With r2SCAN, we obtain for orthorhombic BaGeO3 a Fröhlich α (electrons) of 2.98, an electron polaron binding energy of 127 meV, an electron effective mass including polaronic renormalisation of 0.79 m_e, a Fröhlich coupling constant α for holes of 11.2 and a ⟨ħω_LO⟩ of 41 meV.
With PBEsol, we obtain for hexagonal GaN a heat of formation of -0.59 eV per atom. In experiments on it, the formation enthalpy is -100 kJ/mol.
With HSE06, we obtain for W on Ta's site in wolframite-type GaTaO4 in P2/c a zero-phonon line energy E_ZPL for capture of a hole by the defect with charge 0 of 3.74 eV, a dFC (hole capture, initial charge state 0) of 0.99 eV, a ⟨ħω⟩ (h⁺ capture, initial q = 0) of 84 meV, a S (Huang–Rhys, lower bound) for h⁺ capture at q = 0 of 11.7, a classical energy barrier for hole capture by multiphonon emission at charge 0 of 1.92 eV and a PL peak position for radiative hole capture by the 0 charge state of 2.75 eV.
Calculations on YBiSiO5 in Pbca with HSE06 yield a calculated band gap of 5.26 eV.
Calculations on C31H24N9O in P1 with r²SCAN+rVV10 yield a number of electrons in occupied 2p states per N atom of 3.4 and an occupied N 2p band center relative to the valence band maximum of -4.39 eV.
Calculations on PbNiSc in P-62m with r2SCAN yield an unscreened free-electron (Drude) plasma energy of 2.99 eV, a minimum Drude plasma frequency over polarization directions of 1.10 eV, an energy of the lowest plasmon mode of 14.05 eV, a solar absorptance at zero transmittance of 43 %, a daylight transmittance of a 10 nm film of 20 % and a width of the energy range where the principal components of Re ε differ in sign of 0.28 eV.
With r²SCAN+rVV10, we obtain for HfInCuTe2Se in Cmcm an incompressibility of 41 GPa.
Calculations on MnP4O11 in P21/c (at 300 K) with r²SCAN+U yield a κ_lat (b axis) of 1.1 W m⁻¹ K⁻¹.
Calculations on the (010) surface of La2ZnIrO6 in P21/c (ending in half a plane of O over half a plane of O, La, O, ZnIr, O, La, 2 O, 2 O and La) with r2SCAN yield a displacement of surface oxygen atoms away from the middle of the slab of -0.15 angstrom.
With r2SCAN, we obtain for Ti2Ni in I4/mcm a CIELAB lightness L* of 78, a color coordinate a* of -2, a b* of 3 and a chroma (C*ab) of 3.
Calculations on a Li-on-Mg substitution in Bi3Mg3La in R-3 with r²SCAN+rVV10 with HSE06 band edges yield a (0/−) thermodynamic transition level above the valence band edge of 0.01 eV and a (0/−) thermodynamic transition level below the conduction band edge of 1.03 eV.
Calculations on In2Na2S3Se in C2 with MS0 yield a harmonic mean of the directional hole effective masses of 0.738 m_e.
Calculations on an ordered InSb0.5P0.5(101) slab in I-42d with r²SCAN+rVV10 yield a surface energy σ of 0.80 J/m2.
Calculations on FeSbSe in P2_1/c with r2SCAN yield an εs of 35.0.
Calculations on amorphous As42Te58 with r²SCAN+rVV10 (remark: a learned potential made the glass; this method failed its lab check; its conductivities tend to be low) yield a 100 K thermal conductivity by the Allen-Feldman (AF) method of 0.124 W m⁻¹ K⁻¹, a 150 K thermal conductivity by the Allen-Feldman (AF) method of 0.129 W m⁻¹ K⁻¹, a 200 K thermal conductivity by the Allen-Feldman (AF) method of 0.131 W m⁻¹ K⁻¹, a 250 K thermal conductivity by the Allen-Feldman (AF) method of 0.131 W m⁻¹ K⁻¹, a 400 K thermal conductivity by the Allen-Feldman (AF) method of 0.132 W m⁻¹ K⁻¹ and a 500 K thermal conductivity by the Allen-Feldman (AF) method of 0.133 W m⁻¹ K⁻¹.
Calculations on Pt3Pu2Si5 in Ibam with r2SCAN yield a Fermi-level DOS including spin-orbit effects of 0.45 per eV per atom.
With r2SCAN, we obtain for Al4Sc5Y in P4/mmm an optical absorption per unit volume of a small spherical particle in water between 400 and 700 nm of 16 μm²/μm³ and an optical absorption per unit volume of a small spherical particle in water between 700 and 1350 nm of 4.5 μm²/μm³.
With AM05, we obtain for AuCu5Co4Hf6 in Amm2 (uniaxially strained by -1.6% along [001]) a density of states within about 0.4 eV of the Fermi energy of 0.728 states/eV per atom.
Calculations on BiTiHfAs in P-6m2 with r2SCAN yield a N(EF) of 0.33 per eV per atom.
Calculations on ZnAs in Imm2 with r2SCAN yield an electric field gradient (EFG) Vzz at zinc nuclei of 5.48 ×10²¹ V/m², an asymmetry parameter of the electric field gradient at Zn of 0.24, an absolute value of the nuclear quadrupole coupling constant of zinc of 16.2 MHz, a position of the highest-frequency peak in the zinc NQR spectrum of 4.79 MHz, an electric field gradient (EFG) Vzz at arsenic nuclei of 25.3 ×10²¹ V/m² and an asymmetry parameter of the electric field gradient at As of 0.10.
With r2SCAN, we obtain for Sc3O in R-3c an elastic stiffness C11 of 139 GPa, an elastic stiffness C12 of 78.9 GPa, an elastic stiffness C13 of 56.4 GPa, an elastic stiffness C33 of 175 GPa, an elastic stiffness C44 of 54.3 GPa and an elastic stiffness C14 of -7.4 GPa.
With HSE06, we obtain for ilmenite-type TiNiO3 (uniaxially strained by +1.5% along [1-100]) (remark: not the ground state) a magnetic moment per atom of 0.40 μB per atom. As measured, unstrained TiNiO3 (R-3) has a saturation moment per atom of 0.446 μB (in a saturating field, 1.5 K, pulsed-field magnetisation).
Calculations on P4/nmm LaOBr(001) on Fm-3m TiC(100) with r²SCAN+rVV10 (remark: this method missed its lab check) yield a static dielectric constant ε⊥ of the film perpendicular to its plane of 11.1.
With r2SCAN, we obtain for LaCaO2 in I4_1/amd a heat of formation of -3.02 eV per atom.